Crystal, Space group, Case, Method, Mean atomic volume [Å³/atom], lab value
GdRhC₆, "P-3m1, no. 164", -, r2SCAN meta-GGA, 12.3, -
Cu₆InBi, "Pmm2, no. 25", +1.5% biaxial strain in the (001) plane, DFT (PBE), 15.7, -
CsCuSe₄, "P2₁, no. 4", -, r2SCAN meta-GGA, 31.3, -
CaF2-type NiSi₂, -, at 4 GPa, DFT (PBEsol), 12.7, NiSi2 (Fm-3m) at ambient pressure: volume = 13.17 Å³/atom (diffraction)